r²SCAN and r²SCAN+rVV10 run on AsKZn (P-6m2) (remark: signs depend on the cell's orientation) finished: EO coefficient r22 = -2.88 pm/V
r²SCAN+rVV10 run on ordered GeSe₀.₅S₀.₅ (Pmc2₁), (010) face, top layer Ge, then S finished: γ_surf = 0.33 J/m^2
MACE-MPA-0+D3(BJ) (machine-learned potential) run on Cu₂O₄ScY (P-3m1) finished: lowest zone-center optical phonon frequency (negative if imaginary) = 35.63 cm⁻¹
r²SCAN run on Rh contact to AlAs(001) finished: areal energy density of the interface = -0.11 J/m^2
r²SCAN run on Al₅Pd₄Rh (P4/mmm) finished: elastic stiffness C11 = 221 GPa, elastic stiffness C12 = 154 GPa, elastic stiffness C13 = 165 GPa, elastic stiffness C33 = 204 GPa, elastic stiffness C44 = 98.1 GPa, elastic stiffness C66 = 93.4 GPa
r²SCAN+rVV10 shifted to the HSE06 gap run on BaBr₂H₆N₂ (R-3m) finished: direct absorption edge (α = 1 μm⁻¹) = 5.68 eV, calculated blueshift of the absorption onset from the bandgap = 0.08 eV, direct absorption edge (α = 10 μm⁻¹) = 6.41 eV, α at 589 nm (direct transitions only) = 0.00 per μm, limiting efficiency of a 0.5-micrometre-thick solar cell based on the direct absorption spectrum = 0.0 %
r²SCAN run on Ge₂LaMg₃ (C2/m) finished: real part of the dielectric function at 633 nm = 5.3, imaginary dielectric function ε2(633 nm) = 20
r²SCAN+U run on K₄MnNp₃O₁₂ (Im-3m) finished: closest Np–O contact distance = 1.96 Å, closest Mn–O contact distance = 2.25 Å, closest K–O contact distance = 2.98 Å
r²SCAN+rVV10 run on As₂SbY (Pm) finished: average Bader volume of Y = 16.0 Å3, average Bader volume of Sb = 25.5 Å3, average Bader volume of As = 30.0 Å3
r²SCAN run on Mg5ZnO6 (C2/m) finished: r.m.s. amplitude of vibration of oxygen parallel to the a axis at 298 K = 0.064 Å, root-mean-square displacement of oxygen atoms along b at 298 K = 0.064 Å, rms displacement of O along c at 298 K = 0.064 Å
r²SCAN+D3(BJ) run on titanium nitride bromide (R-3m) finished: average volume per atom = 16.1 Å³ per atom [observed: TiNBr (Pmmn): volume 18.26 Å³/atom (diffraction)]
LDA run on tantalum diantimonide (Immm) (remark: doubtful: it includes the strain energy of another functional's geometry) finished: formation energy from the elements = 0.56 eV atom⁻¹
r²SCAN run on CaSb₄V₃ (Fmmm), Co at infinite dilution (remark: it replaces V; with a chemical potential of -0.47 eV for the replaced atom) finished: solution energy referenced to the solute's elemental chemical potential = 0.33 eV
r²SCAN+rVV10 run on YSi(111)/YGe(111) interface finished: work of separation W_sep = 2.53 J/m^2, closest atomic contact across the interface = 2.58 Å, Φ(YSi) − Φ(YGe) = -0.0776 eV
r²SCAN+rVV10 run on Zr₃O(0001)/Bi₂Te₃(0001) interface finished: closest atomic contact across the interface = 2.82 Å
r²SCAN run on AuIn (P6₃/mmc) finished: imaginary part of the dielectric constant due to interband transitions at 0.5 eV = 42, imaginary part of the dielectric constant due to interband transitions at 0.75 eV = 43, imaginary part of the dielectric constant due to interband transitions at 1 eV = 27, imaginary part of the dielectric constant due to interband transitions at 1.25 eV = 19, imaginary part of the dielectric constant due to interband transitions at 1.5 eV = 22, imaginary part of the dielectric constant due to interband transitions at 2 eV = 18